Simulation summary

At the r2SCAN level, wurtzite CdSe (P6_3mc) (ε_[11-20] = -0.75%, uniaxial) (remark: doubtful) shows a static dielectric constant κ of 9.8. Measurements on unstrained CdSe (wurtzite, P63mc) find a static permittivity of 10.6 (300 K). At the PBEsol level, tetragonal scheelite BiVO4 ((110) in-plane biaxial strain of +1.5%) shows a static dielectric constant κ of 71.7. Experimentally, unstrained BiVO4 (C2/c) has a static permittivity of 68 (polycrystal, microwave measurement at 5 GHz). According to r2SCAN, hexagonal Ba3Ir(CN)3 (P6_3/m) has a static dielectric constant κ of 13.4. At the r2SCAN and r2SCAN+rVV10 level, InBr3 (C2/m) shows a static dielectric constant κ of 7.0. According to r2SCAN, tetragonal CuMg2AlSe4 (I-42m) has a static dielectric constant κ of 7.6. According to r2SCAN, calcite-type AlBO3 has a static dielectric constant κ of 8.2. At the r2SCAN level, cervantite (SbO2) shows a static dielectric constant κ of 18.3. Experimentally, it has a static permittivity of 10.1 (cervantite, at 1.75-2 MHz). At the r2SCAN and r2SCAN+rVV10 level, Al2SbAs (P-4m2) shows a static dielectric constant κ of 11.1. At the LDA level, monoclinic Rb2KTlCl4 (P2/m) (in the Rb2KTlBr4 lattice) shows a static dielectric constant κ of 12.3. According to r2SCAN, winstanleyite (TiTe3O8) has a static dielectric constant κ of 64.6. When TiTe3O8 (Ia-3) is measured, the static permittivity is 36 (ceramic, at 4 GHz). According to r2SCAN+U and HSE06, Co2V2O5(SeO3)2 (P21/m) has a static dielectric constant κ of 9.5. According to r2SCAN and r2SCAN+rVV10, hexagonal Ba3Sb2P (P-62m) has a static dielectric constant κ of 13.2. At the PBEsol level, CaAl2Te4 (I422) shows a static dielectric constant κ of 16.1. According to r2SCANh, orthorhombic NbSbO4 (Pna2_1) has a static dielectric constant κ of 61.8. According to r2SCAN+D3(BJ), monoclinic SrAgO2 (C2/m) (uniaxial strain ∥ [001]: +2.4%, transverse dimensions constant) (remark: doubtful) has a static dielectric constant κ of 17.5. According to RPBE, MgNb2O6 (Pbcn) has a static dielectric constant κ of 26.7. As measured, it has a static permittivity of 21.4 (ceramic, at microwave frequencies). At the r2SCAN level, InB5O8(OH)2 (C2) shows a static dielectric constant κ of 8.0. According to r2SCAN, trigonal KCdZn2(BO3)2F (P-31c) has a static dielectric constant κ of 7.6. At the SOGGA level, tetragonal CsMgH2F (P4/mmm) shows a static dielectric constant κ of 10.2. At the r2SCAN+U, with HSE06's ε∞ level, Gd2CuO4 (I4/mmm) shows a static dielectric constant κ of 18.3. As measured, it has a static permittivity of 13.5 (single crystal, in the basal plane, 300 K, infrared reflectance). At the r2SCANh level, dolomite-type BaTi(BO3)2 shows a static dielectric constant κ of 16.0. In experiments on BaTi(BO3)2 (R-3), the static permittivity is 11.5 (ceramic, at microwave frequency). According to r2SCAN, orthorhombic BiSbO3 (Pna2_1) (ε_[100] = +3%, uniaxial) has a static dielectric constant κ of 28.4. At the r2SCAN level, tetragonal CuZn2AlS4 (I-42m) shows a static dielectric constant κ of 8.3. At the PBEsol level, orthorhombic ordered Mg0.8Zn0.2S0.4Se0.6 (Imm2) ((001) in-plane biaxial strain of -0.75%) shows a static dielectric constant κ of 7.6. According to PBEsol, monoclinic ordered ScTa0.5Nb0.5O4 (C2) has a static dielectric constant κ of 29.5. According to PBEsol, tetragonal NaLi2BrI2 (I4/mmm) has a static dielectric constant κ of 15.7. At the r2SCAN level, rhombohedral LiSr3NbO6 (R-3c) shows a static dielectric constant κ of 24.6. According to r2SCAN, tetragonal Ga2Te5 (I4/m) (ε_[001] = -2.4%, uniaxial) has a static dielectric constant κ of 21.4. According to PBEsol, orthorhombic Ca2MgAsSb (Cmc2_1) (at a pressure of 2 GPa) (remark: doubtful) has a static dielectric constant κ of 16.4. According to r2SCAN, orthorhombic BaSi6N8O (Imm2) (at a pressure of 6 GPa) has a static dielectric constant κ of 11.2. At the r2SCAN level, monoclinic CdZn2SSe2 (Cm) (ε_[100] = +3%, uniaxial) shows a static dielectric constant κ of 9.8. At the LDA level, zincblende CdS (uniaxial strain ∥ [111]: +2.4%, transverse dimensions constant) (remark: doubtful) shows a static dielectric constant κ of 10.1. Measurements on unstrained CdS (P63mc) find a static permittivity of 9.3.